Simulation summary

α-BaSn(PO4)2; r2SCAN shifted to the HSE06 gap; photon energy at which the direct absorption coefficient reaches 1 μm⁻¹ 6.73 eV; calculated E_onset − E_g 0.78 eV; photon energy at which the direct absorption coefficient reaches 10 μm⁻¹ 7.15 eV; α at 589 nm (direct transitions only) 0.00 per μm; ideal solar cell efficiency for a 0.5 μm thick absorber with direct absorption only 0.0 %
GeSb2Te4 [R3m], +2% uniaxial strain along [11-20]; rVV10 (remark: without LO-TO splitting); top zone-centre optical mode 168 cm⁻¹; vs experimental value: GeSb2Te4 (alloy, R-3m): highest zone-centre phonon 172.5 cm⁻¹ (film, Raman scattering at 633 nm)
KBrF4 [I4/mcm, no. 140]; r2SCAN (remark: without LO-TO splitting); top zone-centre optical mode 514 cm⁻¹; vs experimental value: highest zone-centre phonon 530 cm⁻¹ (Raman spectroscopy)
K3Er3SnS8 [R-3m, no. 166]; r2SCAN+rVV10; K 3p electron count per atom (filled states) 6.0; centre of gravity of the occupied K 3p states with respect to the top of the valence band -12.74 eV; Er 5d electron count per atom (filled states) 1.8; Sn 5s electron count per atom (filled states) 1.1; centre of gravity of the occupied Sn 5s states with respect to the top of the valence band -7.27 eV; Sn 5p electron count per atom (filled states) 1.9